DFT results

formula & symmetry & method & result & measured \\
\hline
Nb$_4$InC$_2$S & P$\bar{6}$m2 & r2SCAN & ΔE$_{hull}$ 3 meV/atom; cohesive energy (E$_{coh}$) 6.53 eV per atom; electronic DOS g(E$_F$) 0.35 per eV per atom; bare linear specific-heat coefficient γ$_b$ 6.56 mJ/(mol K²); theoretical density 7.60 g/cm3 & - \\
CaVO$_3$ & R$\bar{3}$c & r2SCAN & ΔE$_{hull}$ 8 meV/atom; cohesive energy (E$_{coh}$) 6.07 eV per atom; electronic DOS g(E$_F$) 0.30 per eV per atom; bare linear specific-heat coefficient γ$_b$ 3.50 mJ/(mol K²); theoretical density 4.32 g/cm3 & CaVO3 (Pnma): Sommerfeld coefficient 9.25 mJ/(mol K²) (below 20 K, by heat-pulse calorimetry, on a polycrystal); CaVO3 (perovskite type, Pnma): density 4.291 g/cm³ (X-ray cell volume) \\
Sr$_2$YTe$_3$ & C2/m & r2SCAN+rVV10 & ΔE$_{hull}$ 42 meV/atom; cohesive energy (E$_{coh}$) 4.47 eV per atom; electronic DOS g(E$_F$) 0.38 per eV per atom; bare linear specific-heat coefficient γ$_b$ 5.40 mJ/(mol K²); theoretical density 5.33 g/cm3; spin-orbit-corrected formation energy per atom -1.836 eV per atom & - \\
SrRhGe & P4/nmm & r2SCAN+rVV10 & ΔE$_{hull}$ 0.0 meV/atom; cohesive energy (E$_{coh}$) 4.69 eV per atom; electronic DOS g(E$_F$) 0.46 per eV per atom; bare linear specific-heat coefficient γ$_b$ 3.27 mJ/(mol K²); theoretical density 5.93 g/cm3 & - \\
NiSn$_2$ & Cmce & r2SCAN & ΔE$_{hull}$ 48 meV/atom; cohesive energy (E$_{coh}$) 3.82 eV per atom; electronic DOS g(E$_F$) 0.39 per eV per atom; bare linear specific-heat coefficient γ$_b$ 2.76 mJ/(mol K²); theoretical density 8.42 g/cm3; spin-orbit-corrected formation energy per atom -0.087 eV per atom & - \\
Mn$_2$WAl & P4/mmm & r2SCAN & ΔE$_{hull}$ 113 meV/atom; cohesive energy (E$_{coh}$) 4.57 eV per atom; electronic DOS g(E$_F$) 0.46 per eV per atom; bare linear specific-heat coefficient γ$_b$ 4.40 mJ/(mol K²); theoretical density 9.80 g/cm3; spin-orbit-corrected formation energy per atom -0.056 eV per atom & - \\
V$_4$AsPN$_2$ & P$\bar{6}$m2 & r2SCAN & ΔE$_{hull}$ 141 meV/atom; cohesive energy (E$_{coh}$) 5.25 eV per atom; electronic DOS g(E$_F$) 0.68 per eV per atom; bare linear specific-heat coefficient γ$_b$ 12.80 mJ/(mol K²); theoretical density 6.08 g/cm3 & - \\
Sc3ZrS4 & P2/c & r2SCAN & ΔE$_{hull}$ 82 meV/atom; cohesive energy (E$_{coh}$) 5.67 eV per atom; electronic DOS g(E$_F$) 0.51 per eV per atom; bare linear specific-heat coefficient γ$_b$ 9.60 mJ/(mol K²); theoretical density 4.15 g/cm3 & - \\
L12 Mn3Ir & Pm-3m & r2SCAN & ΔE$_{hull}$ 0.0 meV/atom; cohesive energy (E$_{coh}$) 4.57 eV per atom; electronic DOS g(E$_F$) 0.37 per eV per atom; bare linear specific-heat coefficient γ$_b$ 3.52 mJ/(mol K²); theoretical density 10.66 g/cm3; spin-orbit-corrected formation energy per atom -0.359 eV per atom & density 11070 kg/m³, or 11.07 g/cm³ (L12 (AuCu3 type)) \\
manganese metal (Mn) & Cmcm & r2SCAN & ΔE$_{hull}$ 84 meV/atom; cohesive energy (E$_{coh}$) 3.14 eV per atom; electronic DOS g(E$_F$) 0.53 per eV per atom; bare linear specific-heat coefficient γ$_b$ 1.25 mJ/(mol K²); theoretical density 6.10 g/cm3 & Mn (I-43m): cohesive energy 283.3 kJ/mol; Mn (cubic): Sommerfeld coefficient 14 mJ/(mol K²); Mn (α, I-43m): density 7.43 g/cm³ (298 K) \\
SrPtSn$_2$ & Cmcm & r2SCAN & ΔE$_{hull}$ 0.0 meV/atom; cohesive energy (E$_{coh}$) 4.31 eV per atom; electronic DOS g(E$_F$) 0.40 per eV per atom; bare linear specific-heat coefficient γ$_b$ 3.76 mJ/(mol K²); theoretical density 8.21 g/cm3; spin-orbit-corrected formation energy per atom -0.792 eV per atom & - \\
LaIr$_2$GaP & P4/nmm & r2SCAN & ΔE$_{hull}$ 23 meV/atom; cohesive energy (E$_{coh}$) 5.86 eV per atom; electronic DOS g(E$_F$) 0.57 per eV per atom; bare linear specific-heat coefficient γ$_b$ 6.70 mJ/(mol K²); theoretical density 11.73 g/cm3; spin-orbit-corrected formation energy per atom -0.972 eV per atom & - \\
Ca2La2PdPt2 & C2/m & r2SCAN & ΔE$_{hull}$ 82 meV/atom; cohesive energy (E$_{coh}$) 4.81 eV per atom; electronic DOS g(E$_F$) 0.50 per eV per atom; bare linear specific-heat coefficient γ$_b$ 8.33 mJ/(mol K²); theoretical density 7.09 g/cm3; spin-orbit-corrected formation energy per atom -0.856 eV per atom & - \\
Ag$_2$Au$_3$Zn$_2$ & Immm & r2SCAN & ΔE$_{hull}$ 66 meV/atom; cohesive energy (E$_{coh}$) 2.81 eV per atom; electronic DOS g(E$_F$) 0.27 per eV per atom; bare linear specific-heat coefficient γ$_b$ 4.41 mJ/(mol K²); theoretical density 13.32 g/cm3; spin-orbit-corrected formation energy per atom -0.102 eV per atom & - \\
Mg$_2$PdAu$_4$ & I4/mmm & r2SCAN & ΔE$_{hull}$ 51 meV/atom; cohesive energy (E$_{coh}$) 3.49 eV per atom; electronic DOS g(E$_F$) 0.27 per eV per atom; bare linear specific-heat coefficient γ$_b$ 4.34 mJ/(mol K²); theoretical density 12.27 g/cm3; spin-orbit-corrected formation energy per atom -0.472 eV per atom & - \\
TiVCu$_4$Al$_2$ & P4/mmm & r2SCAN & ΔE$_{hull}$ 59 meV/atom; cohesive energy (E$_{coh}$) 4.24 eV per atom; electronic DOS g(E$_F$) 0.45 per eV per atom; bare linear specific-heat coefficient γ$_b$ 8.40 mJ/(mol K²); theoretical density 6.38 g/cm3 & - \\
La$_6$Pt$_2$C & P2$_1$/c & r2SCAN & ΔE$_{hull}$ 24 meV/atom; cohesive energy (E$_{coh}$) 5.40 eV per atom; electronic DOS g(E$_F$) 0.97 per eV per atom; bare linear specific-heat coefficient γ$_b$ 20.43 mJ/(mol K²); theoretical density 7.85 g/cm3; spin-orbit-corrected formation energy per atom -0.660 eV per atom & - \\
CaScNi10 & Pmmm & r2SCAN & ΔE$_{hull}$ 8 meV/atom; cohesive energy (E$_{coh}$) 4.55 eV per atom; electronic DOS g(E$_F$) 0.76 per eV per atom; bare linear specific-heat coefficient γ$_b$ 21.5 mJ/(mol K²); theoretical density 7.19 g/cm3 & - \\
MgZrGe & Pnma & r2SCAN & ΔE$_{hull}$ 59 meV/atom; cohesive energy (E$_{coh}$) 4.32 eV per atom; electronic DOS g(E$_F$) 0.36 per eV per atom; bare linear specific-heat coefficient γ$_b$ 2.55 mJ/(mol K²); theoretical density 5.50 g/cm3 & - \\
TiNb$_4$Te$_8$ & P6$_3$/mmc & r2SCAN+rVV10 & ΔE$_{hull}$ 0.0 meV/atom; cohesive energy (E$_{coh}$) 4.64 eV per atom; electronic DOS g(E$_F$) 0.35 per eV per atom; bare linear specific-heat coefficient γ$_b$ 10.8 mJ/(mol K²); theoretical density 7.18 g/cm3; spin-orbit-corrected formation energy per atom -0.626 eV per atom & - \\
MnFe6Co2 & C2/m & r2SCAN & ΔE$_{hull}$ 82 meV/atom; cohesive energy (E$_{coh}$) 4.57 eV per atom; electronic DOS g(E$_F$) 0.63 per eV per atom; bare linear specific-heat coefficient γ$_b$ 13.41 mJ/(mol K²); theoretical density 7.97 g/cm3 & - \\
Rh$_7$Al & Fm$\bar{3}$m & r2SCAN & ΔE$_{hull}$ 8 meV/atom; cohesive energy (E$_{coh}$) 5.49 eV per atom; electronic DOS g(E$_F$) 0.88 per eV per atom; bare linear specific-heat coefficient γ$_b$ 16.64 mJ/(mol K²); theoretical density 11.35 g/cm3 & - \\
Ba$_2$AuIn$_3$ & Cm & r2SCAN & ΔE$_{hull}$ 40 meV/atom; cohesive energy (E$_{coh}$) 3.10 eV per atom; electronic DOS g(E$_F$) 0.64 per eV per atom; bare linear specific-heat coefficient γ$_b$ 9.00 mJ/(mol K²); theoretical density 7.26 g/cm3; spin-orbit-corrected formation energy per atom -0.660 eV per atom & - \\
Sr$_3$CaIr & C2/c & r2SCAN+rVV10 & ΔE$_{hull}$ 67 meV/atom; cohesive energy (E$_{coh}$) 3.25 eV per atom; electronic DOS g(E$_F$) 0.55 per eV per atom; bare linear specific-heat coefficient γ$_b$ 6.50 mJ/(mol K²); theoretical density 3.97 g/cm3; spin-orbit-corrected formation energy per atom -0.096 eV per atom & - \\
NaAg$_2$NpCl$_8$ & P$\bar{1}$ & r2SCAN+rVV10 & ΔE$_{hull}$ 59 meV/atom; cohesive energy (E$_{coh}$) 3.39 eV per atom; electronic DOS g(E$_F$) 0.28 per eV per atom; bare linear specific-heat coefficient γ$_b$ 7.8 mJ/(mol K²); theoretical density 4.07 g/cm3; spin-orbit-corrected formation energy per atom -1.484 eV per atom & - \\
Ba$_6$AgIn$_2$N & P2$_1$/c & r2SCAN & ΔE$_{hull}$ 55 meV/atom; cohesive energy (E$_{coh}$) 2.90 eV per atom; electronic DOS g(E$_F$) 0.42 per eV per atom; bare linear specific-heat coefficient γ$_b$ 9.9 mJ/(mol K²); theoretical density 4.80 g/cm3 & - \\
Ta$_3$Mo$_4$Cr & P4/mmm & r2SCAN & ΔE$_{hull}$ 100 meV/atom; cohesive energy (E$_{coh}$) 6.31 eV per atom; electronic DOS g(E$_F$) 0.48 per eV per atom; bare linear specific-heat coefficient γ$_b$ 9.12 mJ/(mol K²); theoretical density 12.77 g/cm3; spin-orbit-corrected formation energy per atom -0.081 eV per atom & - \\
YFe$_2$Si$_2$B & P4/mmm & r2SCAN & ΔE$_{hull}$ 80 meV/atom; cohesive energy (E$_{coh}$) 5.29 eV per atom; electronic DOS g(E$_F$) 0.36 per eV per atom; bare linear specific-heat coefficient γ$_b$ 5.04 mJ/(mol K²); theoretical density 5.49 g/cm3 & - \\
Y2NiIr2 & C2/c & r2SCAN & ΔE$_{hull}$ 86 meV/atom; cohesive energy (E$_{coh}$) 6.09 eV per atom; electronic DOS g(E$_F$) 0.68 per eV per atom; bare linear specific-heat coefficient γ$_b$ 8.05 mJ/(mol K²); theoretical density 10.76 g/cm3; spin-orbit-corrected formation energy per atom -0.665 eV per atom & - \\
ordered CaAuSb$_{0.5}$P$_{0.5}$ & P3m1 & r2SCAN & ΔE$_{hull}$ 58 meV/atom; cohesive energy (E$_{coh}$) 3.73 eV per atom; electronic DOS g(E$_F$) 0.07 per eV per atom; bare linear specific-heat coefficient γ$_b$ 0.54 mJ/(mol K²); theoretical density 7.46 g/cm3; spin-orbit-corrected formation energy per atom -0.919 eV per atom & - \\
Pd5Zn & C2/m & r2SCAN & ΔE$_{hull}$ 17 meV/atom; cohesive energy (E$_{coh}$) 3.89 eV per atom; electronic DOS g(E$_F$) 1.20 per eV per atom; bare linear specific-heat coefficient γ$_b$ 17.04 mJ/(mol K²); theoretical density 11.3 g/cm3 & - \\
Sc$_2$B$_3$C & Pmm2 & r2SCAN & ΔE$_{hull}$ 13 meV/atom; cohesive energy (E$_{coh}$) 6.52 eV per atom; electronic DOS g(E$_F$) 0.22 per eV per atom; bare linear specific-heat coefficient γ$_b$ 3.06 mJ/(mol K²); theoretical density 3.94 g/cm3 & - \\